- wurtzite ZnO, at p = 2 GPa: PET-MAD-S 1.6 (machine-learned potential) average volume per atom 11.6 Å³/atom; vs expt.: ZnO (P63mc) at ambient pressure: volume = 11.90 Å³/atom (293 K, diffraction)
- delta-TiN, at p = 4.5 GPa: RPBE average volume per atom 9.6 Å³/atom; vs expt.: TiN (Fm-3m) at ambient pressure: volume = 9.49 Å³/atom (diffraction)
- hexagonal CaGa2As2 in P63/mmc: r2SCAN+rVV10 average volume per atom 22.6 Å³/atom
- cubic Be3(BO3)2 in I-43m: DFT (r2SCAN) average volume per atom 9.0 Å³/atom
- trigonal TaMoCAs in P3m1: AM05 average volume per atom 13.3 Å³/atom
- orthorhombic SrCaCu in Cmcm: DFT (r2SCAN) average volume per atom 33.9 Å³/atom
- merenskyite (PdTe2), +2.4% equibiaxial strain in (0001): DFT (PBE) average volume per atom 26.5 Å³/atom; vs expt.: unstrained PdTe2 (P-3m1): volume = 23.90 Å³/atom (113 K, diffraction)
- SbTeCl in P3m1: r2SCAN+rVV10 average volume per atom 31.1 Å³/atom
- tetragonal NiCuAl2 in P4/mmm: PET-OMAD-S (machine-learned potential) average volume per atom 12.3 Å³/atom
- orthorhombic ThOs2SiC in Cmcm: DFT (r2SCAN) average volume per atom 15.9 Å³/atom
- B1 RbCl: DFT (PBE) average volume per atom 37.6 Å³/atom; vs expt.: volume = 35.63 Å³/atom (diffraction)
- rock salt TiC: DFT (r2SCAN) average volume per atom 10.1 Å³/atom; vs expt.: volume = 10.13 Å³/atom (diffraction)
- tetragonal ordered Mg0.5Cd0.5S in P-4m2: HSE06+D3 average volume per atom 23.1 Å³/atom
- orthorhombic Rb2O3(ClO4) in Pmn21: DFT (r2SCAN) average volume per atom 19.7 Å³/atom
- MgAl2Ge3 in P2/m: DFT (PBEsol) average volume per atom 17.7 Å³/atom
- monoclinic Hf(CN2)2 in P2/m: r2SCAN+rVV10 average volume per atom 14.6 Å³/atom
- Li2ZrN2 in P-3m1, -1.6% biaxial strain in the (0001) plane: DFT (LDA) average volume per atom 9.5 Å³/atom
- tetragonal NaLi3Au2In2 in P-4m2: DFT (r2SCAN) average volume per atom 18.1 Å³/atom
- tetragonal HfZnAl2 in P42/mmc: DFT (r2SCAN) average volume per atom 16.3 Å³/atom
- layered hexagonal MgMoN2: DFT (PBEsol) average volume per atom 9.6 Å³/atom; vs expt.: volume = 9.68 Å³/atom (298 K, diffraction)
- Tl3NbO4 in Ama2: DFT (r2SCAN) average volume per atom 20.7 Å³/atom
- monoclinic FeCrSi2 in P21, -1.5% [100] uniaxial strain: SevenNet-l3i5 (machine-learned potential) average volume per atom 11.6 Å³/atom
- Co7Al in Fm-3m: DFT (r2SCAN) average volume per atom 11.1 Å³/atom
- orthorhombic GeBrF in P212121: r2SCAN+rVV10 average volume per atom 22.8 Å³/atom
- tetragonal HfNbC2 in P4/nmm, 2/2 superlattice: DFT (PBEsol) average volume per atom 11.6 Å³/atom
- orthorhombic Ca2SnO4 in Pbam: DFT (r2SCAN) average volume per atom 13.0 Å³/atom; vs expt.: volume = 13.02 Å³/atom (diffraction)
- rhombohedral Ba3Sc4O9 in R-3m: DFT (PBE) average volume per atom 14.7 Å³/atom
- hexagonal Ta3Re3BeSi2 in P-62m: DFT (r2SCAN) average volume per atom 14.2 Å³/atom
- rhombohedral KGdPt5Cd2 in R-3m: DFT (r2SCAN) average volume per atom 19.9 Å³/atom
- monoclinic MnBi2SnO6 in Cm: DFT (PBE) average volume per atom 15.4 Å³/atom
- trigonal YCuSe2 in P3m1: hybrid DFT (HSE06) average volume per atom 23.5 Å³/atom
- triclinic Se3I2Br2 in P-1: r2SCAN+rVV10 average volume per atom 34.8 Å³/atom